DFT results

At the r²SCAN+rVV10 level, orthorhombic Na₅PS₄Br₂ in No. 38 (remark: without LO-TO splitting) shows a highest zone-center phonon frequency of 542 cm-1.
At the VASP (PBEsol with hybrid band edges) level, ZnTe:P ([P] = 10^19.8 cm⁻³, growth temperature 1000 °C, anion share 0.3) shows a log10 of the holes per cm³ of 19.75, an acceptor level of 0.0447 eV, a log10 of the compensating charge per cm³ of 18.81 and a supersaturation of 0.244 eV.
According to G0W0 with the Bethe-Salpeter equation (from r²SCAN), rhombohedral K₂Ti(BO₃)₂ in No. 166 has a calculated optical gap by G0W0 and the Bethe-Salpeter equation of 3.34 eV, an energy of the lowest direct exciton by G0W0 and the Bethe-Salpeter equation of 3.34 eV and a calculated binding energy of the exciton that the optical gap counts of 1.08 eV.
At the r²SCAN+rVV10 level, monoclinic BaPbCl₄ in No. 11 (remark: without LO-TO splitting) shows a highest zone-center phonon frequency of 215 cm-1.
Experiment gives Ti3Al (P63/mmc) a density of 4.216 g/cm³ (X-ray density). According to PBE, L12 Ti₃Al in No. 221 has a density of 4.26 g/cm³, an energy above competing phases of 19 meV/atom, a cohesive energy of 5.08 eV/atom and a states at Fermi level of 1.02 per eV per atom.
At the PBE level, cubic Laves phase HfW₂ shows a density of states within about 0.2 eV of the Fermi level of 0.413 states/eV per atom.
According to PBE+D3(BJ), a sheet of monoclinic As₂Se₃ in No. 12 (thickness of 2 layers) has a cleavage energy of 0.51 J/m2.
According to PBEsol, B2 ScAg in No. 221 has an electron-phonon coupling constant λ of 0.389 and an electrons' mean free path at 300 K of 4.937 nm.
As measured, ZrC (Fm-3m) has a C44 of 160 GPa (roughly, at room temperature, from phonon dispersion curves), a Poisson's ratio of 0.196 (cubic, polycrystal, 293 K), a longitudinal speed of sound of 8.24 km/s (298 K) and a Debye temperature of 649 K (calorimetric, per gram-atom of alloy, low-temperature heat capacity). At the PBEsol level, rock-salt ZrC shows an elastic constant C44 of 155.7 GPa, a Poisson's ratio (Hill average) of 0.209, a longitudinal speed of sound in a polycrystal of 8.312 km/s, a transverse speed of sound in a polycrystal of 5.041 km/s and an elastic Debye temperature of 710.0 K.
According to HSE06, monoclinic BiSbI₄Cl₂ in No. 12 has a calculated least direct gap of 2.31 eV.
At the PBE level, rhombohedral Zr₃Os₅Al in No. 166 shows a density of 13.66 g/cm³, an energy above competing phases of 38 meV/atom, a cohesive energy of 7.55 eV/atom and a states at Fermi level of 1.09 per eV per atom.
At the r2SCAN level, rhombohedral Cu₂O₃ in No. 167 shows a largest atomic moment of 0.83 μB, a magnetisation of 0.00 T and a lead of parallel spins over the best other order of -133 meV per magnetic atom.